First-principles data

[DFT-r2SCAN] hcp Ca (space group P6₃/mmc): coefficient of linear expansion at 300 K averaged over the three principal axes = 17.87 ×10⁻⁶ K⁻¹, Grüneisen constant γ at 300 K = 0.985, CP(T = 300 K) = 25.54 J/(mol K), absolute entropy at 298.15 K = 42.64 J/(mol K) [expt.: Ca (Fm-3m): linear thermal expansion coefficient 22.5 10⁻⁶/K (298 K), heat capacity 6.05 cal/(mol K) (298.15 K); Ca (fcc, Fm-3m): Grüneisen parameter 1.09; Ca (α, Fm-3m): standard entropy 41.42 J/(mol K) (298.15 K)]
[r²SCAN+rVV10, harmonic, at constant volume] Ag2HgGeSe3S (space group P1): harmonic heat capacity CV at 298 K (r2SCAN) = 189.6 J/(mol K)
[DFT-PBEsol] Nb3Ru (space group Pm-3n): coefficient of linear expansion at 300 K averaged over the three principal axes = 5.523 ×10⁻⁶ K⁻¹, Grüneisen constant γ at 300 K = 1.557, CP(T = 300 K) = 96.80 J/(mol K), absolute entropy at 298.15 K = 127.20 J/(mol K)
[DFT-r2SCAN] Zr₃CP (space group Cmcm): formation energy relative to the convex hull = 0.0 meV atom⁻¹, atomization energy per atom = 6.79 eV atom⁻¹, N(EF) = 0.38 per eV per atom, unenhanced Sommerfeld coefficient γ = 4.55 mJ/(mol K²), density ρ = 6.31 g/cm^3
[r²SCAN+rVV10] amorphous Se-Ge-Ga (25 at.% Ge and 13 at.% Ga, balance Se) (remark: a learned potential made the glass): vibrational entropy at 300 K = 4.67 k_B per atom, ZPE = 28.3 meV atom⁻¹
[DFT-r2SCAN] ScAu5 (space group C2/m): formation energy relative to the convex hull = 63 meV atom⁻¹, atomization energy per atom = 3.95 eV atom⁻¹, N(EF) = 0.38 per eV per atom, unenhanced Sommerfeld coefficient γ = 5.34 mJ/(mol K²), density ρ = 15.95 g/cm^3, ΔEf with SOC = -0.432 eV atom⁻¹
[PBEsol+DMFT] (001)-oriented VHf₂C₃ surface (space group I4/mmm), 13.3 Å film: γ = 4.950 mJ/(mol K²)
[PBEsol+DMFT] AlFe₅V₄ (space group P4/mmm): γ = 91.69 mJ/(mol K²)
[PBEsol+DMFT at 600 K with a fixed double counting, paramagnetic] alpha-Ti₃SiC₂: DMFT gap in the paramagnetic phase = 0.0 eV, m*/m_DFT from DMFT = 1.11, Sommerfeld coefficient γ per formula unit from DMFT = 6.7 mJ/(mol K²), maximum DMFT instantaneous local moment √⟨m_z²⟩ = 1.55 Bohr magnetons, largest screened local moment along one axis from paramagnetic DMFT = 0.09 Bohr magnetons [expt.: band gap 0 eV (a metal, no gap), Sommerfeld coefficient 6.42 mJ/(mol K²) (MAX phase, low-temperature heat capacity)]
[self-consistent phonons (a learned potential corrected by r²SCAN+rVV10, on DFT's structure as the potential relaxed it when warm)] SrAs2 (space group P21/c), temperature: 300: S_vib (300 K, SCPH, r2SCAN-corrected MLIP) = 122.7 J/(mol K), temperature above which the structure is dynamically stable by SCPH with a machine-learning potential corrected to r2SCAN = 0.0 K, anharmonicity measure σ^A at 300 K without zero-point motion (SCPH, r2SCAN-corrected potential) = 0.25
[DFT-r2SCAN] CuSrAsF (space group P4/nmm): formation energy relative to the convex hull = 18 meV atom⁻¹, atomization energy per atom = 4.31 eV atom⁻¹, N(EF) = 0.35 per eV per atom, unenhanced Sommerfeld coefficient γ = 3.32 mJ/(mol K²), density ρ = 5.62 g/cm^3
[r²SCAN, quasi-harmonic to first order, at constant pressure, with the electrons' part, if any] Au₃Ag₂ (space group P4/m): CP (r²SCAN, T = 300 K) = 129.5 J/(mol K)